Sn has a first ionization energy of 7.34 eV.

The first ionization energy of Nb is 6.76 eV.